First-principles data

Q: What does revPBE+D3 give for C15 GdIr₂?
A: The enthalpy of formation is -0.8 eV/atom.
In the lab, it shows a formation enthalpy of -210 kJ/mol (powder, direct synthesis calorimetry).

Q: What does r2SCAN meta-GGA give for V₂CrRh (P4/mmm)?
A: The reflectivity (450 nm) is 59 %, the reflectivity (550 nm) is 57 %, the reflectivity (633 nm) is 59 % and the reflectivity (650 nm) is 59 %.